{"compound": "Rb2Cu2MnS4", "space_group": "P42/mcm", "method": "r2SCAN", "volume per atom [Å^3/atom]": 23}
{"compound": "L12 PdCu3", "method": "optB88-vdW", "volume per atom [Å^3/atom]": 13, "observed": "volume 12.56 Å³/atom (diffraction)"}
{"compound": "Ca3UN4", "space_group": "P2/c", "method": "r2SCAN", "volume per atom [Å^3/atom]": 15}
{"compound": "Ta2Al3Si", "space_group": "Fmmm", "method": "PET-MAD-S 1.6 (machine-learned potential)", "volume per atom [Å^3/atom]": 20}
{"compound": "Y2GeTe4", "space_group": "C2/m", "method": "r2SCAN+rVV10", "volume per atom [Å^3/atom]": 33}
{"compound": "MgV4O4(PO4)4", "space_group": "P-1", "method": "r2SCAN+U", "volume per atom [Å^3/atom]": 11}
{"compound": "Ca3Au4Sn", "space_group": "R-3m", "method": "r2SCAN", "volume per atom [Å^3/atom]": 23}
{"compound": "Cd6Te5Se", "space_group": "P31m", "method": "HSE06", "volume per atom [Å^3/atom]": 34}